Task: estimate the r²SCAN result for monoclinic TiRhCsS3 (P21/m, monoclinic).
Answer: average volume per atom 23 Å³/atom

Task: estimate the rSCAN result for monoclinic Si4GeCSn2 (Pm, monoclinic).
Answer: average volume per atom 21 Å³/atom

Q: What does PET-OMat-S (machine-learned potential) give for NaSn2Te3 (Immm)?
A: The average volume per atom is 32 Å³/atom.

Task: estimate the LAK result for orthorhombic PtIrW2 (Pmm2, orthorhombic) (1 + 1 superlattice).
Answer: average volume per atom 15 Å³/atom

Q: What does r²SCAN give for monoclinic FeMnB (C2/m, monoclinic)?
A: The average volume per atom is 9 Å³/atom.

Q: What does r²SCAN give for tetragonal Sn2Sr3O7 (I4/mmm, tetragonal)?
A: The average volume per atom is 14 Å³/atom.
Experiment gives Sn2Sr3O7 (Cmcm) a volume of 14.12 Å³/atom (diffraction).

Task: estimate the r²SCAN+D4 result for trigonal MoTeSe (P-3m1, trigonal).
Answer: average volume per atom 23 Å³/atom

Task: estimate the rSCAN result for rhombohedral KCl3 (R-3m, rhombohedral).
Answer: average volume per atom 38 Å³/atom

Task: estimate the B3LYP result for monoclinic Li2WO6Te (P21/c, monoclinic).
Answer: average volume per atom 13 Å³/atom
In experiments on it, the volume is 12.21 Å³/atom (293 K, diffraction).

Q: What does r²SCAN give for tetragonal AlNaGe2P4 (I-4, tetragonal)?
A: The average volume per atom is 22 Å³/atom.

Q: What does r²SCAN give for CrB-type YSi?
A: The average volume per atom is 22 Å³/atom.

Task: estimate the CHGNet 0.3.0 (machine-learned potential) result for orthorhombic HMnOI (Pmc21, orthorhombic) (-3% biaxial strain in the (010) plane).
Answer: average volume per atom 18 Å³/atom

Task: estimate the rVV10 result for rhombohedral C4F6 (R-3m, rhombohedral) (+2% biaxial strain in the (0001) plane).
Answer: average volume per atom 14 Å³/atom

Q: What does r²SCAN give for tetragonal MgSc4 (I4/m, tetragonal)?
A: The average volume per atom is 25 Å³/atom.

Task: estimate the r²SCAN result for K8MnGa7O16(OH)4 (P1).
Answer: average volume per atom 14 Å³/atom

Q: What does GFN1-xTB (tight binding) give for AlGaP2 (P-4m2) (4 + 4 superlattice)?
A: The average volume per atom is 22 Å³/atom.

Task: estimate the PET-OMAD-S+D3(BJ) (machine-learned potential) result for tetragonal PbSi7C8 (P-4m2, tetragonal).
Answer: average volume per atom 11 Å³/atom

Q: What does r²SCAN give for Y2CSe (P63/mmc)?
A: The average volume per atom is 20 Å³/atom.

Q: What does PBEsol give for rhombohedral Sn3NO4F3 (R3, rhombohedral)?
A: The average volume per atom is 17 Å³/atom.

Q: What does r²SCAN+D3(BJ) give for trigonal Pt2HfSe5Te (P3m1, trigonal)?
A: The average volume per atom is 24 Å³/atom.

Q: What does r²SCAN give for spinel CoNi2S4?
A: The average volume per atom is 15 Å³/atom.

Task: estimate the r²SCAN result for monoclinic V2ULi2S6 (C2/m, monoclinic).
Answer: average volume per atom 19 Å³/atom

Q: What does MACE-MPA-0 (machine-learned potential) give for orthorhombic B4PAsSb2 (Amm2, orthorhombic)?
A: The average volume per atom is 15 Å³/atom.

Q: What does r²SCAN+rVV10 give for monoclinic Sr2SiSe2S2 (P21/m, monoclinic)?
A: The average volume per atom is 26 Å³/atom.

Task: estimate the PBEsol result for orthorhombic Tl4Rh6NbTi (Cmmm, orthorhombic).
Answer: average volume per atom 17 Å³/atom

Task: estimate the r²SCAN+rVV10 result for Sr(OH)2 (Pnma).
Answer: average volume per atom 11 Å³/atom

Task: estimate the r²SCAN result for hexagonal NiMg (P63/mmc, hexagonal).
Answer: average volume per atom 14 Å³/atom

Q: What does r²SCAN give for tetragonal Nb12CrO8 (P4/mmm, tetragonal)?
A: The average volume per atom is 14 Å³/atom.

Task: estimate the PBEsol result for Sr2Fe2Bi2N (C2/m) (remark: not the ground state).
Answer: average volume per atom 22 Å³/atom

Q: What does r²SCAN+U give for Ca2FeMoO6 (P21/c)?
A: The average volume per atom is 12 Å³/atom.
In the lab, it shows a volume of 11.52 Å³/atom (diffraction).

Q: What does r²SCAN give for orthorhombic In4Pt4Sr3 (Immm, orthorhombic)?
A: The average volume per atom is 24 Å³/atom.

Q: What does r²SCAN+U give for triclinic V7TiO12 (P1, triclinic)?
A: The average volume per atom is 10 Å³/atom.